{"formula": "PtC8H12S4", "sg": "No. 2", "xc": "r²SCAN+rVV10 shifted to the HSE06 gap", "refractive index in the long-wavelength limit": 2.79, "ion-clamped dielectric constant": 7.80, "optical birefringence (λ → ∞)": 2.053, "birefringence (λ = 589 nm)": 2.190, "absorption threshold for vertical transitions at α = 1 μm⁻¹ [eV]": 0.67, "calculated absorption onset energy minus bandgap [eV]": 0.00}
{"formula": "Zn2K4GeSi", "sg": "No. 38", "xc": "r²SCAN shifted to the HSE06 gap", "refractive index in the long-wavelength limit": 2.93, "ion-clamped dielectric constant": 8.61, "index of refraction n for 589 nm light": 4.32, "optical birefringence (λ → ∞)": 0.545, "birefringence (λ = 589 nm)": 1.839, "absorption threshold for vertical transitions at α = 1 μm⁻¹ [eV]": 1.11}
{"formula": "thallium lanthanum bromide TlLaBr", "sg": "No. 164", "xc": "r²SCAN shifted to the HSE06 gap with spin–orbit coupling", "refractive index in the long-wavelength limit": 3.54, "ion-clamped dielectric constant": 12.6, "index of refraction n for 589 nm light": 3.60, "optical birefringence (λ → ∞)": 0.441, "birefringence (λ = 589 nm)": 0.323, "absorption threshold for vertical transitions at α = 1 μm⁻¹ [eV]": 1.09}
{"formula": "bismuth triiodide", "sg": "No. 162", "xc": "r²SCAN shifted to the HSE06 gap with spin–orbit coupling", "refractive index in the long-wavelength limit": 2.80, "ion-clamped dielectric constant": 7.86, "index of refraction n for 589 nm light": 3.74, "optical birefringence (λ → ∞)": 0.125, "birefringence (λ = 589 nm)": 0.342, "absorption threshold for vertical transitions at α = 1 μm⁻¹ [eV]": 1.63, "expt.": "BiI3 (R-3): refractive index = 3.13 (single crystal, at 1000 nm), electronic permittivity = 7.1 (in the basal plane), size of the birefringence = 0.22 (single crystal, at 1200 nm, 295 K, uniaxial negative)"}
{"formula": "ordered Ba0.5Ca1.5Ge", "sg": "No. 26", "xc": "r²SCAN shifted to the HSE06 gap", "refractive index in the long-wavelength limit": 3.64, "ion-clamped dielectric constant": 13.2, "index of refraction n for 589 nm light": 4.34, "optical birefringence (λ → ∞)": 0.045, "birefringence (λ = 589 nm)": 0.855, "absorption threshold for vertical transitions at α = 1 μm⁻¹ [eV]": 0.77}
{"formula": "silver copper indium telluride AgCu3In4Te8", "sg": "No. 1", "xc": "r²SCAN+rVV10 shifted to the HSE06 gap", "refractive index in the long-wavelength limit": 3.17, "ion-clamped dielectric constant": 10.1, "index of refraction n for 589 nm light": 3.96, "optical birefringence (λ → ∞)": 0.058, "birefringence (λ = 589 nm)": 0.056, "absorption threshold for vertical transitions at α = 1 μm⁻¹ [eV]": 1.03}
{"formula": "Li2Na2P2S6", "sg": "No. 12", "xc": "r²SCAN shifted to the HSE06 gap", "refractive index in the long-wavelength limit": 2.08, "ion-clamped dielectric constant": 4.31, "index of refraction n for 589 nm light": 2.15, "optical birefringence (λ → ∞)": 0.134, "birefringence (λ = 589 nm)": 0.144, "V-number": 21}
{"formula": "K3Sm2AcSe6", "sg": "C2/m", "xc": "r²SCAN+rVV10 shifted to the HSE06 gap", "refractive index in the long-wavelength limit": 2.25, "ion-clamped dielectric constant": 5.06, "index of refraction n for 589 nm light": 2.39, "optical birefringence (λ → ∞)": 0.121, "birefringence (λ = 589 nm)": 0.162, "V-number": 11}